## Rb2PuO4 (space group I4/mmm)
r2SCAN results
calculated E_gap: 0.56 eV

## Pd6Ca2Ge (space group C2/m)
HSE06 results
calculated E_gap: 0.00 eV

## cubic perovskite strontium germanate
HSE06 results
calculated E_gap: 2.01 eV
expt.: band gap = 2.7 eV (cubic perovskite)

## Ta2AmO7 (space group C2/m)
HSE06 results
calculated E_gap: 1.71 eV

## Hf2YN3 (space group P-3m1)
HSE06 results
calculated E_gap: 0.00 eV

## CaSi2B2O8 (space group Pnma)
DD-r²SCANH results
calculated E_gap: 9.90 eV

## hexagonal zinc sulfide, geometry optimized with r2SCAN
HSE06 results
calculated E_gap: 3.44 eV
expt.: band gap = 3.91 eV (2H, 2 K, gap at Gamma)

## La2Au2Al3 (space group C2/m)
r2SCAN results
calculated E_gap: 0.00 eV